Computed values

triclinic LaNiO2(O2) [No. 2], temp. 600 K by r²SCAN+U -> lattice component of thermal conductivity (κl) 3.6 W/(m·K), κL (isotopically pure) 3.6 W/(m·K), κL at 100 nm grain size 2.9 W/(m·K), lattice thermal diffusivity 1.2 mm²/s, volumetric heat capacity at constant volume 2.98 MJ/(m³ K), anharmonic phonon line width in % of frequency (heat-capacity-weighted average) 5.7
tetragonal KNaLaNbO5 [No. 129], temp. 300 K by r²SCAN -> κL along a 3.2 W/(m·K), lattice thermal conductivity along the b axis 3.2 W/(m·K), phonon thermal conductivity parallel to c 2.1 W/(m·K)
monoclinic GePN3 [No. 4], temp. 300 K by r²SCAN -> lattice component of thermal conductivity (κl) 56 W/(m·K), κL (isotopically pure) 59 W/(m·K), κL at 100 nm grain size 17 W/(m·K), lattice thermal diffusivity 27 mm²/s, volumetric heat capacity at constant volume 2.05 MJ/(m³ K), anharmonic phonon line width in % of frequency (heat-capacity-weighted average) 0.52
monoclinic LaMnOSe2 [No. 12], temp. 300 K by r²SCAN (remark: metallic, and in good metals electrons carry most of the heat; the lattice part leaves out scattering by electrons, so may be too high) -> lattice component of thermal conductivity (κl) 3.3 W/(m·K), κL (isotopically pure) 3.3 W/(m·K), κL at 100 nm grain size 2.6 W/(m·K), lattice thermal diffusivity 1.7 mm²/s, volumetric heat capacity at constant volume 1.96 MJ/(m³ K), anharmonic phonon line width in % of frequency (heat-capacity-weighted average) 2.2
monoclinic ZrSe2S [No. 11], temp. 600 K by r²SCAN+rVV10 -> lattice component of thermal conductivity (κl) 1.3 W/(m·K), κL (isotopically pure) 1.3 W/(m·K), κL at 100 nm grain size 1.2 W/(m·K), lattice thermal diffusivity 0.73 mm²/s, volumetric heat capacity at constant volume 1.79 MJ/(m³ K), anharmonic phonon line width in % of frequency (heat-capacity-weighted average) 7.5
orthorhombic Er3O2F5 [No. 62], temp. 600 K by r²SCAN -> κL along a 1.8 W/(m·K), lattice thermal conductivity along the b axis 1.3 W/(m·K), phonon thermal conductivity parallel to c 1.4 W/(m·K)
tetragonal ordered Mg0.75Cd0.125Zn0.125O [No. 123], temp. 300 K by r²SCAN -> lattice component of thermal conductivity (κl) 11 W/(m·K), κL (isotopically pure) 12 W/(m·K), κL at 100 nm grain size 6.1 W/(m·K), lattice thermal diffusivity 3.4 mm²/s, volumetric heat capacity at constant volume 3.28 MJ/(m³ K), anharmonic phonon line width in % of frequency (heat-capacity-weighted average) 2.1
tetragonal MgGa2GeN4 [No. 121], temp. 600 K by r²SCAN -> lattice component of thermal conductivity (κl) 38 W/(m·K), κL (isotopically pure) 39 W/(m·K), κL at 100 nm grain size 17 W/(m·K), lattice thermal diffusivity 12 mm²/s, volumetric heat capacity at constant volume 3.23 MJ/(m³ K), anharmonic phonon line width in % of frequency (heat-capacity-weighted average) 0.97
orthorhombic Gd2HfO5 [No. 63], temp. 600 K by r²SCAN -> κL along a 4.7 W/(m·K), lattice thermal conductivity along the b axis 3.3 W/(m·K), phonon thermal conductivity parallel to c 5.4 W/(m·K)
rhombohedral InSnTe [No. 166], temp. 300 K by r²SCAN+rVV10 -> κL along a 6.0 W/(m·K), lattice thermal conductivity along the b axis 6.0 W/(m·K), phonon thermal conductivity parallel to c 1.3 W/(m·K)
LaPO4 [Cmcm], at 300 K by r²SCAN -> lattice component of thermal conductivity (κl) 7.4 W/(m·K), κL (isotopically pure) 7.5 W/(m·K), κL at 100 nm grain size 5.4 W/(m·K), lattice thermal diffusivity 3.7 mm²/s, volumetric heat capacity at constant volume 2.02 MJ/(m³ K), anharmonic phonon line width in % of frequency (heat-capacity-weighted average) 1.6 [experimental value: LaPO4 (P21/c): thermal conductivity = 3.61 W/(m K) (polycrystal, 298 K, from thermal diffusivity)]
tetragonal Cu2CrSe4 [No. 121], temp. 300 K by r²SCAN+rVV10 -> lattice component of thermal conductivity (κl) 4.6 W/(m·K), κL (isotopically pure) 4.7 W/(m·K), κL at 100 nm grain size 2.9 W/(m·K), lattice thermal diffusivity 2.6 mm²/s, volumetric heat capacity at constant volume 1.76 MJ/(m³ K), anharmonic phonon line width in % of frequency (heat-capacity-weighted average) 1.3
tetragonal Ag6GeO4(SO4) [No. 141], temp. 300 K by r²SCAN -> lattice component of thermal conductivity (κl) 1.0 W/(m·K), κL (isotopically pure) 1.0 W/(m·K), κL at 100 nm grain size 0.95 W/(m·K), lattice thermal diffusivity 0.44 mm²/s, volumetric heat capacity at constant volume 2.34 MJ/(m³ K)
trigonal Gd2GeCl2 [No. 164], temp. 300 K by r²SCAN+rVV10 -> κL along a 8.2 W/(m·K), lattice thermal conductivity along the b axis 8.2 W/(m·K), phonon thermal conductivity parallel to c 0.95 W/(m·K)
hexagonal Ba3Sr3As4P2 [No. 189], temp. 300 K by r²SCAN+rVV10 -> lattice component of thermal conductivity (κl) 2.7 W/(m·K), κL (isotopically pure) 2.7 W/(m·K), κL at 100 nm grain size 1.9 W/(m·K), lattice thermal diffusivity 2.2 mm²/s, volumetric heat capacity at constant volume 1.23 MJ/(m³ K), anharmonic phonon line width in % of frequency (heat-capacity-weighted average) 1.8
monoclinic KCr3S5 [No. 12], temp. 300 K by r²SCAN -> κL along a 2.6 W/(m·K), lattice thermal conductivity along the b axis 11 W/(m·K), phonon thermal conductivity parallel to c 4.8 W/(m·K)
orthorhombic Ba2SiN2 [No. 64], temp. 300 K by r²SCAN (remark: metallic, and in good metals electrons carry most of the heat; the lattice part leaves out scattering by electrons, so may be too high) -> κL along a 2.1 W/(m·K), lattice thermal conductivity along the b axis 1.8 W/(m·K), phonon thermal conductivity parallel to c 1.4 W/(m·K)
orthorhombic LaScS3 [No. 62], temp. 300 K by r²SCAN -> lattice component of thermal conductivity (κl) 2.0 W/(m·K), κL (isotopically pure) 2.0 W/(m·K), κL at 100 nm grain size 1.6 W/(m·K), lattice thermal diffusivity 1.2 mm²/s, volumetric heat capacity at constant volume 1.75 MJ/(m³ K), anharmonic phonon line width in % of frequency (heat-capacity-weighted average) 2.2
monoclinic Ca5N2S2 [No. 12], temp. 300 K by r²SCAN -> κL along a 4.0 W/(m·K), lattice thermal conductivity along the b axis 4.6 W/(m·K), phonon thermal conductivity parallel to c 3.5 W/(m·K)
rhombohedral ZnNiFe4O8 [No. 160], temp. 300 K by r²SCAN+U -> lattice component of thermal conductivity (κl) 5.7 W/(m·K), κL (isotopically pure) 5.7 W/(m·K), κL at 100 nm grain size 4.0 W/(m·K), lattice thermal diffusivity 1.9 mm²/s, volumetric heat capacity at constant volume 3.00 MJ/(m³ K), anharmonic phonon line width in % of frequency (heat-capacity-weighted average) 2.8
K2PtBr4 [P4/mmm], at 300 K by r²SCAN+rVV10 -> κL along a 0.70 W/(m·K), lattice thermal conductivity along the b axis 0.70 W/(m·K), phonon thermal conductivity parallel to c 0.59 W/(m·K)
tetragonal Ag2MgSnTe4 [No. 82], temp. 300 K by r²SCAN+rVV10 -> lattice component of thermal conductivity (κl) 1.1 W/(m·K), κL (isotopically pure) 1.1 W/(m·K), κL at 100 nm grain size 0.66 W/(m·K), lattice thermal diffusivity 0.87 mm²/s, volumetric heat capacity at constant volume 1.21 MJ/(m³ K), anharmonic phonon line width in % of frequency (heat-capacity-weighted average) 4.8
monoclinic Rb3VO(CO3)(O2)2 [No. 8], temp. 300 K by r²SCAN -> lattice component of thermal conductivity (κl) 0.79 W/(m·K), κL (isotopically pure) 0.79 W/(m·K), κL at 100 nm grain size 0.69 W/(m·K), lattice thermal diffusivity 0.43 mm²/s, volumetric heat capacity at constant volume 1.84 MJ/(m³ K)
orthorhombic CuCrGeS4 [No. 74], temp. 300 K by r²SCAN -> κL along a 9.1 W/(m·K), lattice thermal conductivity along the b axis 9.1 W/(m·K), phonon thermal conductivity parallel to c 9.2 W/(m·K)
monoclinic NaTiO(AsO4) [No. 14], temp. 300 K by r²SCAN -> lattice component of thermal conductivity (κl) 2.8 W/(m·K), κL (isotopically pure) 2.8 W/(m·K), κL at 100 nm grain size 2.4 W/(m·K), lattice thermal diffusivity 1.1 mm²/s, volumetric heat capacity at constant volume 2.55 MJ/(m³ K), anharmonic phonon line width in % of frequency (heat-capacity-weighted average) 3.6
MnAlSi [Pnma], at 300 K by r²SCAN -> lattice component of thermal conductivity (κl) 23 W/(m·K), κL (isotopically pure) 23 W/(m·K), κL at 100 nm grain size 16 W/(m·K), lattice thermal diffusivity 7.9 mm²/s, volumetric heat capacity at constant volume 2.87 MJ/(m³ K), anharmonic phonon line width in % of frequency (heat-capacity-weighted average) 0.56
Ba2CoSbO6 [I4/mmm], at 300 K by r²SCAN+U -> lattice component of thermal conductivity (κl) 5.2 W/(m·K), κL (isotopically pure) 5.2 W/(m·K), κL at 100 nm grain size 3.8 W/(m·K), lattice thermal diffusivity 2.0 mm²/s, volumetric heat capacity at constant volume 2.56 MJ/(m³ K), anharmonic phonon line width in % of frequency (heat-capacity-weighted average) 2.2
monoclinic Ba2Zn2As3 [No. 12], temp. 300 K by r²SCAN+rVV10 -> lattice component of thermal conductivity (κl) 1.8 W/(m·K), κL (isotopically pure) 1.8 W/(m·K), κL at 100 nm grain size 1.4 W/(m·K), lattice thermal diffusivity 1.2 mm²/s, volumetric heat capacity at constant volume 1.53 MJ/(m³ K), anharmonic phonon line width in % of frequency (heat-capacity-weighted average) 2.7
Y2Ag2Se3S [Cm], at 300 K by r²SCAN -> lattice component of thermal conductivity (κl) 1.5 W/(m·K), κL (isotopically pure) 1.5 W/(m·K), κL at 100 nm grain size 1.1 W/(m·K), lattice thermal diffusivity 0.87 mm²/s, volumetric heat capacity at constant volume 1.67 MJ/(m³ K), anharmonic phonon line width in % of frequency (heat-capacity-weighted average) 4.0
monoclinic MgCo3MnO8 [No. 5], temp. 600 K by r²SCAN+U -> κL along a 14 W/(m·K), lattice thermal conductivity along the b axis 15 W/(m·K), phonon thermal conductivity parallel to c 8.4 W/(m·K)
α-nickel pyrophosphate, temp. 600 K by r²SCAN+U -> κL along a 3.3 W/(m·K), lattice thermal conductivity along the b axis 2.7 W/(m·K), phonon thermal conductivity parallel to c 3.0 W/(m·K)
triclinic As2Te2S [No. 2], temp. 300 K by r²SCAN+rVV10 -> κL along a 0.98 W/(m·K), lattice thermal conductivity along the b axis 1.1 W/(m·K), phonon thermal conductivity parallel to c 0.79 W/(m·K)